Simulation summary

1. SrCaU2O8 (space group R-3m): r2SCAN meta-GGA volume 13.2 Å^3/atom
2. wurtzite InAs: DFT-LDA volume 27.5 Å^3/atom; vs expt.: InAs (F-43m): volume 27.79 Å³/atom (diffraction)
3. Cd<sub>3</sub>Be<sub>2</sub>S<sub>4</sub>Te (space group No. 160): r2SCAN meta-GGA volume 22.7 Å^3/atom
4. GeW<sub>2</sub>O<sub>7</sub> (space group No. 2): r2SCAN meta-GGA volume 13.0 Å^3/atom
5. Fe2Co (space group Cmmm): EAM (force field) volume 11.5 Å^3/atom
6. RuMnBaH<sub>6</sub> (space group No. 9): r2SCAN meta-GGA volume 11.4 Å^3/atom
7. Mg5Pd6Al (space group Immm): r2SCAN meta-GGA volume 15.4 Å^3/atom
8. Mn<sub>7</sub>Pd (space group No. 225), -3% biaxial strain in the (001) plane: r2SCAN meta-GGA (remark: doubtful) volume 15.3 Å^3/atom
9. Cu3O2(AsF6) (space group C2/m): r2SCAN+U+rVV10 volume 13.2 Å^3/atom
10. InCdCrF<sub>6</sub> (space group No. 149): r2SCAN meta-GGA volume 17.2 Å^3/atom
11. BiCa<sub>2</sub>Sb<sub>2</sub> (space group No. 71), +2.4% biaxial strain in the (100) plane: PET-MAD-S 1.6 (machine-learned potential) volume 31.3 Å^3/atom
12. monoclinic TiZrHfS₆ (space group Cm), -2.4% uniaxial strain along [010]: PET-OMAD-S+D3(BJ) (machine-learned potential) volume 18.9 Å^3/atom
13. RhLa<sub>4</sub>AsTe<sub>2</sub> (space group No. 10): r2SCAN+rVV10 volume 31.1 Å^3/atom
14. NbFeRuIr (space group Pmmm): r2SCAN meta-GGA volume 14.3 Å^3/atom
15. Mo<sub>2</sub>Ta<sub>3</sub>Ti (space group No. 123): r2SCAN meta-GGA volume 17.0 Å^3/atom
16. rhombohedral ZnB₂SiO₆ (space group R-3): optB86b-vdW volume 8.4 Å^3/atom